First-principles data

* C₂₀H₂₀Br₄O₈ [P-1]: r2SCAN+rVV10 mean Bader charge on carbon atoms 0.41 e, mean Bader charge on hydrogen atoms 0.09 e, mean Bader charge on oxygen atoms -1.18 e, mean Bader charge on bromine atoms -0.17 e
* Re1 S2 Se2 W1 [Pm]: r2SCAN+D3(BJ) crystal density 8.532 g/cc, average distance from each atom to its closest neighbor 2.431 Å, lattice constant a 5.671 Å, unit cell dimension b 3.168 Å, length of lattice vector c 12.83 Å, ∠(a, c) of the conventional cell 90.11 degrees
* CuNiTe4 [C2/m]: r2SCAN plasma energy 4.73 eV, √⟨v_F²⟩ 6.85 ×10⁵ m/s, product of resistivity and mean free path 15.9 ×10⁻¹⁶ Ω m², lowest plasma frequency ωp 3.69 eV, largest principal plasma frequency 5.31 eV, product of resistivity and electron mean free path along the most favourable axis 12.8 ×10⁻¹⁶ Ω m²
* MgAgAl3 [P-1]: r2SCAN spectral width of the indefinite-permittivity range 0.00 eV, mean ε2 over 800–2500 nm (interband only, no Drude term) 78
* Bi1 Cu2 O2 S2 Y1 [P4mm]: r2SCAN ordinary index of refraction no (E ⊥ c) 2.950, refractive index nc (E ∥ c) 2.793
* Se4 Si1 Zn2 [I-42m]: r2SCAN shifted to the HSE06 gap refractive index at 589 nm (E ⊥ c) 2.61, refractive index nc at 589 nm 2.60
* Nb1 O6 Ta1 V1 [P-31c]: r2SCAN+U (remark: without LO-TO splitting) highest optical phonon frequency at Γ 817 cm-1
* U2PtCu3Si4 [P-4m2]: r2SCAN magnetization M 0.00 μ_B/atom
* Cu1 In1 Mg1 Rh1 [Pmmm]: HSE06 calculated band-gap energy 0.00 eV
* (110)-oriented rocksalt LiI surface, 8.4 Å film: r2SCAN+rVV10 calculated band-gap energy 4.33 eV [lab value: bulk LiI (Fm-3m): band gap 5.9 eV]
* O3 V2 [P-1]: r2SCAN+U V–O nearest-neighbor distance 1.94 Å
* rutile CoF₂(100) with a tetragonal CdZnTe₂(100) [zincblende (110)] overlayer: r2SCAN+rVV10 with HSE06 band edges ΔEv (CdZnTe₂ relative to CoF₂) 1.99 eV, ΔEc (CdZnTe₂ relative to CoF₂) -1.45 eV
* Cu3 Sb1 Se4 [I-42m]: HSE06, corrected for spin-orbit coupling calculated direct band gap 0.20 eV [lab value: band gap 0.31 eV (298 K)]
* Cd1 Pb1 Se2 [P4/nmm]: HSEsol calculated band-gap energy 0.41 eV
* Ba3 Np2 O7 [I4/mmm]: r2SCAN Np spin moment magnitude (with SOC) 2.43 Bohr magnetons
* 1T-TiSe₂, at 0.5 GPa: r2SCAN+D3(BJ) single-crystal elastic constant C13 16.57 GPa, single-crystal elastic constant C33 47.20 GPa, single-crystal elastic constant C44 17.29 GPa [lab value: TiSe2 (P-3m1) at ambient pressure: C33 39 GPa, C44 14.3 GPa]
* Ce1 Fr1 Te2 [R-3m]: r2SCAN+rVV10 calculated direct band gap 1.01 eV, calculated Eg (with SOC) 0.93 eV
* O2 Zr1 [P4₂/nmc], vanadium dopant on a zirconium site: HSE06 triple acceptor level (3-/2-) above Ev 5.70 eV, triple acceptor level (3-/2-) below Ec 0.01 eV
* Heusler MgNi₂Sb: PBEsol+SOC temperature coefficient of resistance (TCR) at 300 K 0.34 % per K, resistivity ρ at T = 77 K 4.2 μΩ cm, 8 nm wire resistivity at 300 K along the best of three axes 37 μΩ cm, current-weighted average electron MFP ⟨ℓ⟩ at 300 K 6.6 nm, Drude scattering time τ at 300 K 7.8 fs, Wiedemann–Franz estimate of κe at T = 300 K 37 W m-1 K-1
* Ag2 Ga1 Se4 Te1 [P1]: r2SCAN+rVV10 real permittivity ε′ at 633 nm 13, imaginary dielectric function ε2(633 nm) 6.2
* O1 Zn1, defect pair of a sulfur dopant on an oxygen site and a gallium dopant on a zinc site: HSE06 net spin moment at charge +1 0 Bohr magnetons
* (130)-oriented Bi2 O1 Sr3 surface [Pbam]: r2SCAN+rVV10 γ_surf 0.68 J m-2
* Ba1 Cr2 K2 O8 [R-3m]: r2SCAN electron occupation of the 2p subshell per oxygen atom 4.8, occupied O 2p band centre relative to the VBM -1.76 eV
* N3 Na1 Si2 [Cmc2₁], at 300 K: r2SCAN lattice thermal conductivity 39 W m-1 K-1, isotopically pure lattice thermal conductivity 39 W m-1 K-1, phonon thermal conductivity κph in grains of size 100 nm 16 W m-1 K-1, lattice thermal diffusivity (D_lat) 16 mm²/s, volumetric heat capacity at constant volume 2.39 MJ/(m³ K), heat-capacity-weighted mean anharmonic linewidth relative to frequency (%) 0.60
* Th5Be4Ga2Si5 [P-6m2]: r2SCAN volume 19.9 Å³ per atom
* Ba1 C2 F6 O6 S2 [C2/c]: HSE06 calculated band-gap energy 8.53 eV
* Cs1 Te4 [P2₁/c]: HSE06 calculated direct band gap 0.90 eV, calculated Eg (with SOC) 0.77 eV
* Al1 C1 Ga1 O1 [Pmm2]: r2SCAN highest Γ-point phonon frequency of the simulation cell 817.8 cm-1, ΔE_mix vs. P-4m2 Al₂CO and P-4m2 Ga₂CO -12.97 meV/atom
* Ba1 In1 Nd1 O4 [P2₁/c], at 300 K: r2SCAN lattice thermal conductivity 2.1 W m-1 K-1, isotopically pure lattice thermal conductivity 2.1 W m-1 K-1, phonon thermal conductivity κph in grains of size 100 nm 1.6 W m-1 K-1, lattice thermal diffusivity (D_lat) 0.94 mm²/s, volumetric heat capacity at constant volume 2.21 MJ/(m³ K), heat-capacity-weighted mean anharmonic linewidth relative to frequency (%) 4.6
* Ca1 La1 Pt10 [Pmmm]: r2SCAN interband contribution to ε2 at 3 eV 13, interband contribution to ε2 at 5 eV 6.5
* F2 O2 Sr2 [C2/m]: a search for surface states (r2SCAN) (remark: may differ on a face or cut of like energy) semilocal-DFT surface bandgap 3.53 eV
* Ca2Sb2O7 [Imma], W on Sb's site, site 4b at 0 0 0.5: DD-RSH-CAM (remark: further charges may be stable) donor level (0/+) above Ev 3.86 eV